According to HISS, HgCoC4N4Se4 (I-4) (-0.8% biaxial strain in the (001) plane) has a magnetization M of 0.21 Bohr magnetons per atom.

At the r²SCAN level, Zr3Co7Cu2 (R-3m) shows a magnetization M of 0.55 Bohr magnetons per atom.

At the r²SCAN level, CeNpO2Te (I4mm) shows a magnetization M of 0.00 Bohr magnetons per atom.

At the r2SCAN+rVV10 level, NiMn2Te6 (P-31m) shows a magnetization M of 0.73 Bohr magnetons per atom.

According to r2SCAN+rVV10, K2FeSe2 (Ibam) has a magnetization M of 0.00 Bohr magnetons per atom.

At the r2SCAN+U level, Pb2Mn(BO3)2 (C2/m) shows a magnetization M of 0.00 Bohr magnetons per atom.

According to r2SCAN+U, CoCrTeO6 (P-31c) has a magnetization M of 0.11 Bohr magnetons per atom.

At the LDA (VWN) level, D022 VPd3 shows a magnetization M of 0.00 Bohr magnetons per atom.

According to r2SCAN+U, Na3Cr2VO6 (C2/m) has a magnetization M of 0.33 Bohr magnetons per atom.

According to r2SCAN+rVV10, TeO3 (P6322) has a magnetization M of 0.00 Bohr magnetons per atom.

At the r²SCAN level, Mg2InO4 (Fd-3m) shows a magnetization M of 0.14 Bohr magnetons per atom.

According to r2SCAN+rVV10, Ba8As2P3 (Cmmm) has a magnetization M of 0.07 Bohr magnetons per atom.

At the r²SCAN level, Laves phase U2Fe3Ge shows a magnetization M of 0.33 Bohr magnetons per atom. When U2Fe3Ge (P63/mmc) is measured, the net moment is 0.15 μB/atom (roughly, at 10 K, by magnetisation measurements, on a single crystal).

At the r²SCAN level, MoNi5 (P-62m) shows a magnetization M of 0.12 Bohr magnetons per atom.

According to r2SCAN+U, Fe4O5F3 (P1) has a magnetization M of 0.00 Bohr magnetons per atom.

At the r2SCAN+U+rVV10 level, Rb2WSCl5 (I4mm) shows a magnetization M of 0.00 Bohr magnetons per atom.

According to r²SCAN, K2Nb4O11 (P1) has a magnetization M of 0.00 Bohr magnetons per atom.

According to HSE06, Sr2Ir3O8 (R-3m) has a magnetization M of 0.00 Bohr magnetons per atom.

According to MS-B86bl, Mn5Fe3N2 (I4/mmm) has a magnetization M of 2.44 Bohr magnetons per atom.

At the HSE06 level, Fe8CoNi3 (C2/m) shows a magnetization M of 2.51 Bohr magnetons per atom.

According to r²SCAN, beta-FeSi2 has a magnetization M of 0.00 Bohr magnetons per atom.

At the r2SCAN+rVV10 level, KZnPdCl6 (C2) shows a magnetization M of 0.00 Bohr magnetons per atom.

According to r²SCAN, Mn5FeCo6 (Cmmm) has a magnetization M of 2.10 Bohr magnetons per atom.

At the r²SCAN level, KNa2NpO4 (Fmmm) shows a magnetization M of 0.00 Bohr magnetons per atom.